DFT results

## Ru2CrMg (space group P4/mmm, No. 123)
r²SCAN results
ε2^inter(0.5 eV): 57
ε2^inter(0.75 eV): 31
ε2^inter(1 eV): 29
ε2^inter(1.25 eV): 41
ε2^inter(1.5 eV): 49
ε2^inter(2 eV): 37

## monazite-type lead chromate
HSE06 results
shear modulus of a randomly oriented polycrystal: 15.9 GPa
E_iso: 40.8 GPa
effective isotropic Poisson ratio: 0.286
single-crystal elastic constant C11: 81.4 GPa
single-crystal elastic constant C12: 9.3 GPa
single-crystal elastic constant C13: 21.1 GPa

## ZnSb2F12 (space group P-1)
r²SCAN+rVV10 results
B0: 29 GPa

## BiAgBaS3 (space group P2_1/m, No. 11)
r²SCAN+rVV10 results
minimum silver–sulfur bond distance d_min: 2.59 Å
minimum bismuth–sulfur bond distance d_min: 2.78 Å
minimum barium–sulfur bond distance d_min: 3.18 Å

## In6Se7 (space group P21/m)
r²SCAN+SOC results
remark: The undoped crystal's own electrons and holes change the coefficient by 10 μV/K or more up to 10¹⁹ per cm³ at 300 K, up to 10¹⁹ at 600 K and up to 10²⁰ at 900 K, and the second set's often at heavier doping and lower temperature too. Those values, of which some even have their sign reversed, hang on the gap, and on giving electrons and holes the same relaxation time. r2SCAN usually makes a gap too narrow. HSE06 gives these bands a gap of 0.30 eV
undoped Seebeck coefficient at 300 K: -19 uV/K
undoped Seebeck coefficient at 600 K: -41 uV/K
undoped Seebeck coefficient at 900 K: -67 uV/K

## Ca2PI (space group R-3m, No. 166)
r²SCAN+SOC results
spin-orbit-induced spin splitting in the valence band: 0.00 meV
spin-splitting coefficient αVB: 0.00 eV Å
spin-orbit-induced spin splitting in the conduction band: 0.00 meV
spin-splitting coefficient αCB: 0.00 eV Å

## PtSi3P2 (space group P1, No. 1)
an optimally tuned hybrid (PBE-based, with a spin-orbit correction) results
calculated Eg^dir − Eg (optimally tuned hybrid): 0.60 eV

## ZnMg7O8 (space group Cm, No. 8)
HSE06 results
calculated largest energy gap near the Fermi level: 4.638 eV
calculated electronic gap between occupied and empty levels: 4.638 eV

## germanium monotelluride (space group Pnma, No. 62)
r²SCAN+rVV10 results
shear elastic modulus: 14 GPa
tensile modulus: 36 GPa
expt.: GeTe (R3m): shear modulus 20 GPa (resonant ultrasound spectroscopy at room temperature), Young's modulus 50.9 GPa (resonant ultrasound spectroscopy at room temperature)

## MnCu2SiS3Se (space group Cm, No. 8)
MACE-MPA-0 (machine-learned potential) results
arithmetic mean of the Voigt and Reuss shear moduli: 24.19 GPa
isotropic Young's modulus in the Voigt–Reuss–Hill (VRH) scheme: 65.37 GPa
Poisson's ratio from the Hill-averaged bulk and shear moduli: 0.351
longitudinal acoustic velocity (polycrystalline average): 5.056 km s⁻¹
transverse elastic wave velocity in the polycrystal: 2.423 km s⁻¹
θD from elastic constants: 301.9 K

## SnPd4La2Sb3 (space group P-4m2, No. 115)
r²SCAN results
n(La 5d) per atom summed over filled states: 2.1
mean energy of the filled lanthanum 5d states measured from the Fermi level: -2.37 eV
n(La 4f) per atom summed over filled states: 0.2
mean energy of the filled lanthanum 4f states measured from the Fermi level: -1.67 eV
n(Pd 4d) per atom summed over filled states: 9.3
mean energy of the filled palladium 4d states measured from the Fermi level: -3.46 eV

## YInGa2S6 (space group C2/c)
r²SCAN results
energy above hull (E_hull): 51 meV atom⁻¹
cohesion energy: 4.15 eV atom⁻¹
volumetric mass density: 3.90 g/cm^3

## Cu3Ni5 (space group R-3m, No. 166)
r²SCAN results
volumetric mass density: 9.33 g/cm^3
energy above the lowest-energy combination of other phases: 49 meV atom⁻¹
cohesion energy: 4.30 eV atom⁻¹
DOS at EF: 0.89 per eV per atom

## Ag3CsSeS (space group P3m1, No. 156)
r²SCAN+rVV10 results
⟨q_Bader⟩(Cs): 0.81 e
⟨q_Bader⟩(Ag): 0.19 e
⟨q_Bader⟩(Se): -0.62 e
⟨q_Bader⟩(S): -0.75 e

## TaN(11-20) (P-62m) on a B1 HoS(100) substrate
r²SCAN+rVV10 results
smallest cross-interface atomic separation: 2.20 Å

## In3AlN4 (space group Cm)
r²SCAN results
remark: signs depend on the cell's orientation
Pockels tensor component r51: 2.14 pm/V
Pockels tensor component r11: 0.32 pm/V
Pockels tensor component r53: 0.22 pm/V
Pockels tensor component r31: -0.20 pm/V